{"formula": "NiZr2N2", "sg": "I4/mmm, tetragonal", "xc": "PBEsol, harmonic", "top of the phonon spectrum by PBEsol [cm⁻¹]": 641, "most imaginary phonon (negative, or 0 if there is none) by PBEsol [cm⁻¹]": 0, "lowest optical phonon at Γ (negative if imaginary) by PBEsol [cm⁻¹]": 163, "harmonic heat capacity at 298 K by PBEsol [J/(mol K)]": 98.5}
{"formula": "B2 IrAl", "case": "5 GPa", "xc": "DFT-PBE", "mean linear thermal expansion coefficient at 300 K [10⁻⁶/K]": 7.499, "mean Grüneisen parameter at 300 K": 2.049, "heat capacity at constant pressure at 300 K [J/(mol K)]": 45.48, "entropy at 298.15 K [J/(mol K)]": 54.86}
{"formula": "MgPd6SnB", "sg": "F-43m, cubic", "xc": "PBEsol, quasi-harmonic to first order, at constant pressure, with the electrons' part, if any", "heat capacity at constant pressure at 300 K by PBEsol [J/(mol K)]": 212.4}
{"formula": "B2 CsCl", "experimental value": "linear thermal expansion coefficient = 49.5 10⁻⁶/K (B2, 303 to 348 K), Grüneisen parameter = 1.97 (expansion), heat capacity = 52.5 J/(mol K) (298.15 K), standard entropy = 101 J/(mol K) (298.15 K, evaluated compilation)", "xc": "DFT-PBEsol", "mean linear thermal expansion coefficient at 300 K [10⁻⁶/K]": 49.78, "mean Grüneisen parameter at 300 K": 2.281, "heat capacity at constant pressure at 300 K [J/(mol K)]": 54.20, "entropy at 298.15 K [J/(mol K)]": 102.14}
{"formula": "PuNb2O6", "sg": "Pmc21", "xc": "PET-OMat, harmonic, on a structure that the potential relaxed and DFT didn't", "ratio of the lowest phonon gap's upper edge to its lower (1 if there is no gap) by a learned potential": 1.05, "zero-point energy by a learned potential [meV per atom]": 55.9, "vibrational entropy at 298 K by a learned potential [J/(mol K)]": 208.8}
{"formula": "NaCa2N", "sg": "R-3m, rhombohedral", "xc": "a learned potential, harmonic, on a structure that the potential relaxed and DFT didn't", "ratio of the lowest phonon gap's upper edge to its lower (1 if there is no gap) by a learned potential": 1, "zero-point energy by a learned potential [meV per atom]": 39.3, "vibrational entropy at 298 K by a learned potential [J/(mol K)]": 120.0}
{"formula": "Li2CaSnS4", "sg": "I-42m, tetragonal", "xc": "a learned potential, harmonic, on a structure that the potential relaxed and DFT didn't", "ratio of the lowest phonon gap's upper edge to its lower (1 if there is no gap) by a learned potential": 1.3, "zero-point energy by a learned potential [meV per atom]": 43.2, "vibrational entropy at 298 K by a learned potential [J/(mol K)]": 226.4}
{"formula": "delafossite AgInO2", "sg": "R-3m, rhombohedral", "case": "temperature: 300", "experimental value": "volume = 14.63 Å³/atom (diffraction)", "xc": "PET-MAD, anharmonic (SCPH), at 300 K, on a structure that the potential relaxed and DFT didn't", "volume at 300 K by SCPH in a learned potential [Å³ per atom]": 14.88, "vibrational entropy at 300 K by SCPH in a learned potential [J/(mol K)]": 105.6}
{"formula": "ordered Li2Te0.25S0.75", "sg": "Pm-3m, cubic", "xc": "DFT-PBEsol", "mean electronic relative permittivity": 4.299, "mean linear thermal expansion coefficient at 300 K [10⁻⁶/K]": 24.38, "mean Grüneisen parameter at 300 K": 1.292, "heat capacity at constant pressure at 300 K [J/(mol K)]": 65.88, "entropy at 298.15 K [J/(mol K)]": 68.10, "long-wavelength refractive index (mean over directions)": 2.073}
{"formula": "NaHF2", "sg": "R-3m, rhombohedral", "experimental value": "heat capacity = 75 J/(mol K) (298 K)", "xc": "DFT-PBEsol", "lowest optical phonon at the zone centre (negative if imaginary) [cm⁻¹]": 154.8, "mean linear thermal expansion coefficient at 300 K [10⁻⁶/K]": 29.40, "thermal expansion coefficient across the c axis at 300 K [10⁻⁶/K]": 41.84, "thermal expansion coefficient along the c axis at 300 K [10⁻⁶/K]": 4.511, "mean Grüneisen parameter at 300 K": 1.169, "heat capacity at constant pressure at 300 K [J/(mol K)]": 70.56}
{"formula": "Ba4BiAsO", "sg": "I4mm, tetragonal", "xc": "PBEsol, harmonic", "vibrational entropy at 298 K by PBEsol [J/(mol K)]": 337.4, "lowest phonon among the waves that double the cell (negative if imaginary) by PBEsol [cm⁻¹]": 19, "highest phonon at Γ without the LO shift by PBEsol [cm⁻¹]": 277, "mean phonon frequency by PBEsol [cm⁻¹]": 105, "zero-point energy by PBEsol [meV per atom]": 19.5, "ratio of the lowest phonon gap's upper edge to its lower (1 if there is no gap) by PBEsol": 1.33}
{"formula": "rock-salt BaS", "sg": "Fm-3m", "experimental value": "linear thermal expansion coefficient = 12 10⁻⁶/K (cubic, 298 to 1273 K), heat capacity = 49.37 J/(mol K) (298 K), standard entropy = 78 J/(mol K) (298 K)", "xc": "PET-OMAD-S (machine-learned potential)", "mean linear thermal expansion coefficient at 300 K [10⁻⁶/K]": 13.18, "mean Grüneisen parameter at 300 K": 1.392, "heat capacity at constant pressure at 300 K [J/(mol K)]": 48.96, "entropy at 298.15 K [J/(mol K)]": 80.84}
{"formula": "B2NP", "sg": "P3m1, trigonal", "xc": "PET-OMAD-S (machine-learned potential)", "lowest optical phonon at the zone centre (negative if imaginary) [cm⁻¹]": 269.8, "mean linear thermal expansion coefficient at 300 K [10⁻⁶/K]": 4.369, "thermal expansion coefficient across the c axis at 300 K [10⁻⁶/K]": 5.309, "thermal expansion coefficient along the c axis at 300 K [10⁻⁶/K]": 2.490, "mean Grüneisen parameter at 300 K": 1.073, "heat capacity at constant pressure at 300 K [J/(mol K)]": 53.88}
{"formula": "CaZnC2O6", "sg": "R-3", "xc": "PET-OMAD-S (machine-learned potential)", "lowest optical phonon at the zone centre (negative if imaginary) [cm⁻¹]": 121.6, "mean linear thermal expansion coefficient at 300 K [10⁻⁶/K]": 7.295, "mean Grüneisen parameter at 300 K": 0.805, "heat capacity at constant pressure at 300 K [J/(mol K)]": 161.4, "entropy at 298.15 K [J/(mol K)]": 177.8}
{"formula": "K2W3O9(TeO3)", "sg": "P2_1/c, monoclinic", "xc": "r²SCAN, harmonic, at constant volume", "harmonic heat capacity at 298 K by r2SCAN [J/(mol K)]": 342}
{"formula": "Cs3P7", "sg": "P4_1, tetragonal", "xc": "r²SCAN, quasi-harmonic to first order, at constant pressure, with the electrons' part, if any", "heat capacity at constant pressure at 300 K by r2SCAN [J/(mol K)]": 229}
{"formula": "CaPtGe", "sg": "Pnma, orthorhombic", "case": "element: Ge", "xc": "a learned potential, harmonic, on a structure that the potential relaxed and DFT didn't", "ratio of the lowest phonon gap's upper edge to its lower (1 if there is no gap) by a learned potential": 1.07, "zero-point energy by a learned potential [meV per atom]": 27.5, "vibrational entropy at 298 K by a learned potential [J/(mol K)]": 109.5, "mean frequency of Ge's vibrations by a learned potential [cm⁻¹]": 161, "root-mean-square displacement of Ge along one axis at 298 K by a learned potential [Å]": 0.083}
{"formula": "Zr2TiO3S3", "sg": "P31m, trigonal", "xc": "r²SCAN+D4, harmonic, at constant volume", "harmonic heat capacity at 298 K by r2SCAN [J/(mol K)]": 186.3}
{"formula": "Rh3Ni", "sg": "P-6m2, hexagonal", "xc": "PET-OMAD-S (machine-learned potential)", "lowest optical phonon at the zone centre (negative if imaginary) [cm⁻¹]": 102.7, "mean linear thermal expansion coefficient at 300 K [10⁻⁶/K]": 9.792, "thermal expansion coefficient across the c axis at 300 K [10⁻⁶/K]": 10.38, "thermal expansion coefficient along the c axis at 300 K [10⁻⁶/K]": 8.623, "mean Grüneisen parameter at 300 K": 2.642, "heat capacity at constant pressure at 300 K [J/(mol K)]": 95.72}
{"formula": "ErGeNbO6", "sg": "P312, trigonal", "xc": "PET-OMat, quasi-harmonic to first order, at constant pressure, on a structure that the potential relaxed and DFT didn't", "heat capacity at constant pressure at 300 K by a learned potential [J/(mol K)]": 174.6}
{"formula": "NaAlSe2", "sg": "I4/mcm, tetragonal", "case": "temperature: 300", "experimental value": "NaAlSe2 (C2/c): volume = 24.88 Å³/atom (diffraction)", "xc": "PET-MAD, anharmonic (SCPH), at 300 K, on a structure that the potential relaxed and DFT didn't", "volume at 300 K by SCPH in a learned potential [Å³ per atom]": 23.77, "vibrational entropy at 300 K by SCPH in a learned potential [J/(mol K)]": 140.8}
{"formula": "CuTe2", "sg": "Pnnm, orthorhombic", "xc": "a learned potential, harmonic, on a structure that the potential relaxed and DFT didn't", "ratio of the lowest phonon gap's upper edge to its lower (1 if there is no gap) by a learned potential": 1.1, "zero-point energy by a learned potential [meV per atom]": 18.8, "vibrational entropy at 298 K by a learned potential [J/(mol K)]": 137.1}
{"formula": "ordered GaSb0.5P0.5", "sg": "P-4m2, tetragonal", "xc": "DFT-PBEsol", "mean linear thermal expansion coefficient at 300 K [10⁻⁶/K]": 6.131, "mean Grüneisen parameter at 300 K": 0.753, "heat capacity at constant pressure at 300 K [J/(mol K)]": 46.18, "entropy at 298.15 K [J/(mol K)]": 65.54}
{"formula": "GaAl3As4", "sg": "P-43m", "xc": "PET-OMAD-S (machine-learned potential)", "lowest optical phonon at the zone centre (negative if imaginary) [cm⁻¹]": 76.70, "mean linear thermal expansion coefficient at 300 K [10⁻⁶/K]": 4.437, "mean Grüneisen parameter at 300 K": 0.541, "heat capacity at constant pressure at 300 K [J/(mol K)]": 180.00, "entropy at 298.15 K [J/(mol K)]": 236.64}